Computed values

- HfTaNb4B8 (space group C2/m), +1.5% biaxial strain in the (001) plane: r²SCAN average volume per atom 10.8 Å³/atom
- CsMgAgSe2 (space group Cmme): LDA average volume per atom 27.6 Å³/atom
- MgPt4Zn3 (space group I4/mmm), -2.4% biaxial strain in the (100) plane: r²SCAN average volume per atom 14.1 Å³/atom
- AgPd3S4 (space group P4_2/m): r²SCAN+rVV10 average volume per atom 18.1 Å³/atom
- AgMnBr4 (space group C2/m): r²SCAN+U+rVV10 average volume per atom 26.9 Å³/atom
- SrHg4F12 (space group Im-3): r²SCAN average volume per atom 18.7 Å³/atom
- SnSeTe (Te content 75%) (space group Pnma), random solid solution: r²SCAN+rVV10 average volume per atom 31.1 Å³/atom
- CdHg3Zn3Te7 (space group R3m), +2.4% biaxial strain in the (0001) plane: r²SCAN average volume per atom 33.5 Å³/atom
- YC2 (space group C2/m): r²SCAN average volume per atom 13.2 Å³/atom; vs observed: YC2 (I4/mmm): volume 13.95 Å³/atom (diffraction)
- Cu0.492Pt0.508 (space group Fm-3m), random solid solution: r²SCAN average volume per atom 13.6 Å³/atom
- V4AlC2 (space group Cmcm): r²SCAN average volume per atom 11.3 Å³/atom
- FrAgF3 (space group I4/mcm): r²SCAN average volume per atom 18.6 Å³/atom